Crystal  Symmetry  Case  Theory  Remark  Result  experiment
Al2MoSe4  #2  -  r2SCAN+rVV10  -  E_f -0.85 eV atom⁻¹  -
NaEuPS4  P21/m  -  r2SCAN  -  volume per atom 24.2 Å3/atom  -
Ba8NiCu2  C2/m  -  r2SCAN+rVV10  -  nearest-neighbour Cu–Cu distance 2.43 angstrom; first-neighbor distance r(Ba–Ni) 2.99 angstrom; first-neighbor distance r(Ba–Cu) 3.26 angstrom  -
CuC3N3H4Br  #2  -  r2SCAN+rVV10  -  energy above the hull (EAH) 232 meV atom⁻¹; crystal binding energy relative to isolated atoms 4.45 eV atom⁻¹; mass per unit volume 2.66 g/cm³  -
GeCu2O4  #15  substitutional boron on the germanium site, 1 in every 4 substituted  HSE06  doubtful: it includes the strain energy of another functional's geometry  ΔE_sub 1.81 eV  -
CaNiCuGe2  I-4m2  -  r2SCAN  -  real relative permittivity (n² − k²) at 633 nm -1.1; imaginary part of the dielectric function at 633 nm 5.8  -
NaLiZnSe2  Cm  -  AFQMC  -  crystal binding energy relative to isolated atoms 3.060 eV atom⁻¹  -
La3Si2O8F  #15  300 K  r2SCAN  -  50% quantile of the κL-weighted phonon frequency distribution 49 cm^-1; 90% quantile of the κL-weighted phonon frequency distribution 277 cm^-1  -
CaY2Mg6  #191  -  r2SCAN  -  CIELAB lightness L* 82; redness (a*) 1; color parameter b* 1; C* 2  -
P-3m1 Pr2O2S(0001) on P63/mmc MoTe2(0001)  -  -  r2SCAN+rVV10 with HSE06 band edges  4f levels left out  VBO (Pr2O2S relative to MoTe2) -0.505 eV; CBO (Pr2O2S relative to MoTe2) 2.16 eV  -
KVOF4  #14  -  r2SCAN  -  shear modulus μ 11.1 GPa; Young modulus 28.3 GPa; ν 0.28; mass per unit volume 3.00 g/cm³; bulk modulus (K) 20.7 GPa; universal anisotropic index 0.79  -
Ca4ScS5  #139  -  r2SCAN  -  Sc 3d orbital occupancy per atom 1.8; S 3p orbital occupancy per atom 5.3; mean energy of the filled sulfur 3p states measured from the Fermi level -4.51 eV  -
YMn2O5  #55  -  r2SCAN+U  -  C44 99.8 GPa; C55 85.6 GPa; C66 81.2 GPa  -
ordered Sr0.8Ca0.2O  #87  substitutional lithium on the calcium site, Δμ at the growth limit of lowest defect ΔHf  r2SCAN with HSE06 band edges  further charges may be stable  defect formation energy at the valence band maximum (q = +1) 1.68 eV; defect formation energy at the valence band maximum (q = 0) 1.63 eV; defect formation energy at the valence band maximum (q = -1) 2.50 eV  -
ordered AgInSe1.5S0.5  #5  substitutional arsenic on the selenium site  r2SCAN+rVV10, against HSE06's band edges  -  depth ΔE of the deepest defect level from the closer of Ec and Ev 0.45 eV; dopant acceptor level above the VBM 0.72 eV  -
InBr (indium monobromide)  #63  -  r2SCAN+rVV10 shifted to the HSE06 gap  -  calculated blueshift of the absorption onset from the bandgap 0.50 eV; photon energy hν at the 10 per micron onset of direct absorption 2.64 eV; direct contribution to the absorption coefficient at 589 nm 4.5 per μm; theoretical maximum power conversion efficiency of a 0.5 μm thick solar cell from direct absorption 18.2 %  -
Mg2ScVO6  #146  -  HSE06  doubtful  hole effective mass (harmonic mean over directions) 2.449 m₀  -
BaTiO3 (barium metatitanate)  #20  -  r2SCAN  -  calculated Eg (direct) 2.57 eV  BaTiO3 (P4mm): smallest direct gap = 3.05 eV (298 K, optical absorption)
Hg0.375Cd0.125Mg0.5Te/CdTe on CdTe(110)  -  -  HSE06+SOC  -  CBO (CdTe relative to Hg0.375Cd0.125Mg0.5Te) 0.0725 eV; VBO (Hg0.375Cd0.125Mg0.5Te relative to CdTe) -0.113 eV; calculated energy gap of Hg0.375Cd0.125Mg0.5Te 1.31 eV; calculated energy gap of CdTe 1.27 eV  -
glassy Si27La6.8B4.2O45.3N16.8  -  -  r2SCAN+rVV10  a learned potential made the glass  longitudinal elastic wave speed 5.72 km/s; transverse sound velocity vt 3.32 km/s  -
GaMo4S8  F-43m  on the r2SCAN structure  LC-ωPBE  -  calculated E_gap 5.70 eV  -
Fe3Sn  #194  +1% biaxial strain parallel to (10-10), zero out-of-plane strain  HSEsol  -  total magnetic moment per atom 2.14 μ_B/atom  unstrained Fe3Sn (P63/mmc): saturation moment per atom = 1.7 μB (single crystal, 2 K, SQUID magnetometry)
Fr2KSbI6  #225  -  r2SCAN+rVV10  -  energy separation between the two highest valence bands 0.20 eV  -
YB2 on GaN(10-10)  -  -  r2SCAN  -  interfacial energy γ 0.96 J m-2  -